First-principles data

We ran r²SCAN+rVV10 on Be4Te3Se (space group I-42m) and found that its shear modulus G is 46 GPa and its E-modulus is 112 GPa. When amorphous Ge27Si37Te36 is calculated with r²SCAN+rVV10 (remark: a learned potential made the glass), the isochoric specific heat capacity from harmonic phonons at 100 K is 0.194 J/(g K), the isochoric specific heat capacity from harmonic phonons at 150 K is 0.241 J/(g K), the isochoric specific heat capacity from harmonic phonons at 200 K is 0.270 J/(g K), the isochoric specific heat capacity from harmonic phonons at 250 K is 0.287 J/(g K), the isochoric specific heat capacity from harmonic phonons at 300 K is 0.298 J/(g K) and the isochoric specific heat capacity from harmonic phonons at 400 K is 0.310 J/(g K). We ran r²SCAN+rVV10 on CuNbCO5 (space group P2_1/c) and found that its ρ is 4.85 g/cc and its E_coh per atom is 5.93 eV per atom. We ran r²SCAN+D3(BJ) on AlNbO4 (space group I-4m2) (initialized in the I-4m2 phase) and found that its mh* (harmonic average over directions) is 2.785 m₀. We ran r²SCAN with hybrid band edges on the 4H-SiC–a-Tb0.6Sc0.4O1.5 interface (remark: a learned potential made the glass; 4f levels left out) and found that its valence band offset (hole barrier) is 2.307 eV. When BiSb3Te6 (space group P2_1/m) is calculated with r²SCAN+rVV10, the average QTAIM atomic volume of Bi is 28.8 Å^3, the average QTAIM atomic volume of Sb is 26.7 Å^3 and the average QTAIM atomic volume of Te is 39.7 Å^3. When AgAuGa2Te4 (space group I-4) (at 300 K) is calculated with r²SCAN+rVV10, the frequency at which the normalised accumulated lattice thermal conductivity for 100 nm crystallites reaches 50% is 38 cm-1 and the frequency at which the normalised accumulated lattice thermal conductivity for 100 nm crystallites reaches 90% is 83 cm-1. We ran DFT (r2SCAN) on MoPt6Ga (space group P4/mmm) and found that its calculated band gap is 0.00 eV. When SrCu5Al7 (space group Imm2) is calculated with DFT (r2SCAN), the number of interstitial electrons per formula unit is 0.11. When lithiated spinel LiVO2 is calculated with DFT (r2SCAN), the ρ is 4.29 g/cc, the energy relative to the most stable decomposition products is 38 meV per atom and the E_coh per atom is 5.53 eV per atom. Experiment gives LiVO2 (Fd-3m) a density of 4.23 g/cm³ (high-pressure form, cubic, single crystal). When Cs2Na2ThO4 (space group C2/m) is calculated with DFT (r2SCAN), the hole effective mass at 8° from the normal to the ab plane is 3.0 m₀, the hole effective mass mh* at 8° from [100] is 16 m₀ and the mh* (∥ b) is 18 m₀. When CuNiTe (space group F-43m) is calculated with DFT (r2SCAN), the shear modulus G is 22.4 GPa, the E-modulus is 62.9 GPa, the Poisson's ratio σ is 0.41, the ρ is 8.39 g/cc, the bulk modulus −V(∂P/∂V) is 114 GPa and the A^U is 0.42. When a complex of an Al-on-Zr substitution and an Y-on-Zr substitution in HfZrO4 (space group Pc) (alloy in an ordered configuration) is calculated with hybrid DFT (HSE06), the Eb (energy released on pairing) for (Al_Zr–Y_Zr)^{×} formed from Al_Zr^{×} + Y_Zr^{×} is 1.28 eV and the Eb (energy released on pairing) for (Al_Zr–Y_Zr)′′ formed from Al_Zr′ + Y_Zr′ is -0.04 eV. When IrTeI (space group P2_1/m) is calculated with r²SCAN+rVV10, the valence band DOS mass is 2.4 m₀, the VB effective density of states at 300 K is 9.6e+19 cm⁻³ and the splitting of the top two valence bands is 0.53 eV. We ran DFT (r2SCAN) on a (010) slab of La4N2SSe2 (space group C2/m) (slab thickness = 4.0 Å) and found that its surface EA is 1.85 eV. When a Zr-on-Ta substitution (site 2 of 2) in triclinic BiTaO4 (1 in every 4 substituted) is calculated with B1WC, the calculated largest spacing between adjacent energy levels near the Fermi level is 2.836 eV and the calculated occupied-unoccupied gap is 0.000 eV. When undoped BiTaO4 (P-1) is measured, the band gap is 2.77 eV (powder, UV-visible diffuse reflectance). When Ba3Ti3O6(BO3)2 (space group P-62m) is calculated with DFT (r2SCAN), the net magnetization is 0.00 μ_B/atom. When SrMgBi4O8 (space group Cm) is calculated with r²SCAN+D3(BJ), the volume per atom is 16.8 A^3/atom. When the (11-20) surface of LuCuCdZnTe4 (space group R3m) is calculated with r²SCAN+rVV10, the specific surface energy is 0.51 J m⁻². When Na2Sc2HfSe6 (space group C2/m) is calculated with r²SCAN+rVV10, the effective mass mn* for electrons 2° away from the a axis is 0.48 m₀, the electron effective mass me* along the b direction is 0.56 m₀ and the electron effective mass at 2° from the normal to the ab plane is 1.3 m₀. When the AlInP2(112) [zincblende (110)]/ZnSnP2(110) heterointerface, coincidence cell 2 is calculated with r²SCAN+rVV10 with dielectric-dependent hybrid r²SCAN band edges (remark: not checked against measurements), the valence band step from ZnSnP2 to AlInP2 is -0.37 eV and the conduction band step from ZnSnP2 to AlInP2 is 0.22 eV. When valence-band holes in Ba2AlTe4 (space group P2_1/m) is calculated with HSE06 with spin–orbit coupling, the S (900 K, doping 1e+18 cm⁻³) is 1 μV K⁻¹, the S (900 K, doping 1e+19 cm⁻³) is 1 μV K⁻¹, the S (900 K, doping 1e+20 cm⁻³) is 1 μV K⁻¹ and the S (900 K, doping 1e+21 cm⁻³) is 3 μV K⁻¹. When Ba2NiUO6 (space group Fm-3m) is calculated with r²SCAN+U, the E_VBM − E_VBM(opposite spin) is 0.64 eV and the CBM offset between the two spin channels is 0.16 eV. When Pd8InSn2 (space group C2/m) is calculated with DFT (r2SCAN), the bare plasma frequency ωpl is 5.43 eV, the root-mean-square Fermi velocity is 6.60 ×10⁵ m/s, the product of resistivity and mean free path is 11.7 ×10⁻¹⁶ Ω m², the minimum unscreened plasma frequency is 5.31 eV, the ħω_p (max) is 5.63 eV and the product of resistivity and electron mean free path along the most favourable axis is 11.1 ×10⁻¹⁶ Ω m².